DFT results

N-Nb2O5 [C2/m]
functional: r2SCAN
remark: without LO-TO splitting
top zone-centre optical mode: 1016 cm-1
lab value: Nb2O5 (H, P2/m): highest zone-centre phonon = 995 cm⁻¹ (298 K)

monoclinic Cs4 Pd1 Sn4 [C2/c, No. 15]
functional: HSE06
computed direct gap E_g^dir: 1.06 eV

CdB2O3F2 [P31m]
functional: r2SCAN+D4
ρ_calc: 4.99 g/cm^3
decomposition energy ΔE_d (compound minus competing phases): 51 meV/atom

tetragonal N4 Ru1 Zr3 [I4/mmm, No. 139]
functional: MACE-MPA-0 (machine-learned potential)
lowest optical phonon frequency at Γ (imaginary shown as negative): -82.95 cm-1

hexagonal Ag1 Ba1 Bi1 [P6₃/mmc, No. 194]
functional: r2SCAN with spin-orbit coupling
E_inv (r2SCAN, negative for inverted bands): -0.62 eV

B2 CoFe [Pm3̄m, No. 221], +1% biaxial strain in the (001) plane
functional: SevenNet-l3i5 (machine-learned potential)
lowest optical phonon frequency at Γ (imaginary shown as negative): 171.9 cm-1

cubic Ag1 Al1 Cu1 [F4̄3m, No. 216]
functional: r2SCAN
lowest optical phonon frequency at Γ (imaginary shown as negative): 168.9 cm-1
e-ph coupling constant: 0.515
electron mean free path (EMFP) at 300 K: 11.82 nm

hexagonal Pt1 Te1 [P6₃/mmc, No. 194]
functional: PBEsol
computed band gap E_g: 0.00 eV
lab value: Pt1 Te1 (R-3m): band gap = 0 eV (a metal, no gap)

monoclinic S7 Te2 [C2, No. 5]
functional: r2SCAN+rVV10
ρ_calc: 3.22 g/cm^3
decomposition energy ΔE_d (compound minus competing phases): 59 meV/atom
E_coh per atom: 2.89 eV per atom

tetragonal Eu1 K2 O7 Ta2 [I4/mmm, No. 139]
functional: r2SCAN
maximum on-site magnetic moment: 6.71 μ_B
magnetic polarization J: 0.00 T
absolute value of the spin polarization at E_F: 0.0 %
E(lowest non-FM order) − E(FM): -4 meV per magnetic atom

trigonal lanthanum yttrium oxide (LaYO₃) [P3m1, No. 156]
functional: SCAN
atomic volume: 14.9 Å³ per atom

monoclinic Ba2 O1 S3 Si1 [P2₁/m, No. 11]
functional: PBE
ρ_calc: 3.90 g/cm^3
decomposition energy ΔE_d (compound minus competing phases): 97 meV/atom
E_coh per atom: 4.88 eV per atom

hexagonal B4 In1 Ti3 [P6̄m2, No. 187]
functional: r2SCAN
enthalpy of formation: -0.91 eV per atom

cubic Cu1 H3 Na1 [Pm3̄m, No. 221]
functional: r2SCAN
ρ_calc: 3.59 g/cm^3
decomposition energy ΔE_d (compound minus competing phases): 54 meV/atom
E_coh per atom: 2.48 eV per atom
N(E_F): 0.11 per eV per atom

cubic Co2 Ge1 Mn1 [Fm3̄m, No. 225], double counting: fixed, kelvin: 1200
functional: PBEsol+DMFT at 1200 K with a fixed double counting, paramagnetic
DMFT-calculated electronic gap of the paramagnet: 0.0 eV
DMFT long-time local moment along one axis in the paramagnetic state, maximum over sites: 3.3 μ_B
largest single-axis instantaneous local moment from dynamical mean-field theory: 3.47 μ_B
lab value: Co2 Ge1 Mn1 (L21 Heusler, Fm-3m): band gap = 0 eV (metallic, no gap)

fcc aluminum, at 5 GPa
functional: PBE+D4
atomic volume: 15.0 Å³ per atom
lab value: Al (Fm-3m) at ambient pressure: volume = 16.41 Å³/atom (diffraction)

triclinic Ca1 Fe2 La1 O6 [P1̄, No. 2]
functional: r2SCAN
maximum on-site magnetic moment: 3.69 μ_B
magnetic polarization J: 0.00 T
absolute value of the spin polarization at E_F: 12 %
E(lowest non-FM order) − E(FM): -49 meV per magnetic atom

monoclinic manganese(III) oxide (Mn₂O₃) [C2/c, No. 15]
functional: r2SCAN+U+rVV10
ρ_calc: 5.10 g/cm^3
decomposition energy ΔE_d (compound minus competing phases): 33 meV/atom
lab value: Mn2O3 (α, Ia-3): density = 4.89 g/cm³ (298 K)

hexagonal Co1 Np1 P1 [P6̄m2, No. 187]
functional: r2SCAN
maximum on-site magnetic moment: 3.54 μ_B
magnetic polarization J: 0.68 T
absolute value of the spin polarization at E_F: 92 %
E(lowest non-FM order) − E(FM): 26 meV per magnetic atom

α-WB [I41/amd]
functional: PBEsol
remark: without LO-TO splitting
top zone-centre optical mode: 648 cm-1

LiAsO3 [R-3c]
functional: LAK
computed band gap E_g: 3.19 eV

monoclinic ruthenium tetraphosphide (RuP₄) [C2/c, No. 15]
functional: HSE06
computed band gap E_g: 1.86 eV
lab value: RuP4 (r, CdP4 type, P21/c): band gap = 0.38 eV (powder, 300 to 500 K, thermal gap, twice the resistivity activation energy, resistivity vs temperature)

tetragonal Li1 N1 Sr1 [P4₂/mmc, No. 131]
functional: r2SCANh
computed direct gap E_g^dir: 1.79 eV
ρ_calc: 3.36 g/cm^3
decomposition energy ΔE_d (compound minus competing phases): -13 meV/atom

tetragonal Ca1 Cu1 N1 [I4/mmm, No. 139], no spin
functional: HSE06
computed direct gap E_g^dir: 1.67 eV
ρ_calc: 3.99 g/cm^3